First-principles data

Compound & Space group & System & Method & Result & experiment \\
\hline
bcc tin & - & - & r2SCAN & volume 26.9 Å³/atom & Sn (I41/amd): volume = 27.06 Å³/atom (298 K, diffraction) \\
TiMoBC & Cmcm, no. 63 & - & r²SCAN+rVV10 & spin polarisation of the current, negative for the minority spin 0.0 %; root-mean-square Fermi velocity 5.38 10⁵ m/s; lowest plasma frequency of any direction 4.04 eV; resistivity times mean free path 13.1 10⁻¹⁶ Ω m²; resistivity times mean free path, along the best axis 11.8 10⁻¹⁶ Ω m²; resistivity times mean free path, along the worst axis 15.2 10⁻¹⁶ Ω m² & - \\
Ti₃WAl₂C₂ & P3m1, no. 156 & - & PBE & density of states within about 0.2 eV of the Fermi level 0.368 states/eV per atom & - \\
ScPd₃ & Pm3̄m, no. 221 & on the lattice of YPd3 & WC & calculated band gap 0.00 eV & - \\
GdZn₃P₃ & P6₃/mmc, no. 194 & - & r2SCAN & calculated least direct gap 0.48 eV & - \\
LaNiSi & P2₁3, no. 198 & - & a learned potential, quasi-harmonic to first order, on a structure that the potential relaxed and DFT didn't & thermal expansion along c at 300 K by a learned potential 9.0 10⁻⁶/K & - \\
fluorite-type PtGa₂ & - & +2% biaxial strain in the (110) plane & PBEsol & electron-phonon coupling constant λ 0.683; electrons' mean free path at 300 K 7.393 nm & - \\
KTcO(PO₄) & C2/c, no. 15 & - & r2SCAN & density 4.11 g/cm³; energy above competing phases 37 meV/atom; cohesive energy 5.21 eV/atom & - \\